Computed values

With PBEsol, we obtain for LiF [Fm-3m] (remark: without LO-TO splitting) a top optical phonon of 310 cm⁻¹. Experimentally, it has a highest zone-centre phonon of 305.2 cm⁻¹.
Calculations on calcite calcium carbonate (P = 20 GPa) with PBEsol (remark: without LO-TO splitting) yield a top optical phonon of 1531 cm⁻¹. Measurements on CaCO3 (calcite, R-3c) find a highest zone-centre phonon of 1440 cm⁻¹ (powder, film, micro-Raman).
Calculations on alpha-tantalum hemicarbide [#164] (P = 6 GPa) with PBEsol (remark: without LO-TO splitting) yield a top optical phonon of 683 cm⁻¹.
Calculations on hieratite (potassium hexafluorosilicate) with r2SCAN+rVV10 (remark: without LO-TO splitting) yield a top optical phonon of 735 cm⁻¹. In experiments on it, the highest zone-centre phonon is 722 cm⁻¹ (cubic, powder, infrared and INS).
With MACE-MPA-0 (machine-learned potential), we obtain for AlB2-type TaB2 [P6/mmm] (+3.6% shear strain between [1-100] and [0001]) (remark: without LO-TO splitting) a top optical phonon of 745 cm⁻¹.
Calculations on antifluorite Rb2S [Fm-3m] with LDA (remark: without LO-TO splitting) yield a top optical phonon of 161 cm⁻¹.
With PBE, we obtain for tetragonal B2AsSb [#115] (remark: without LO-TO splitting) a top optical phonon of 654 cm⁻¹.
With PBE, we obtain for YAl2 [Fd-3m] (remark: without LO-TO splitting) a top optical phonon of 383 cm⁻¹.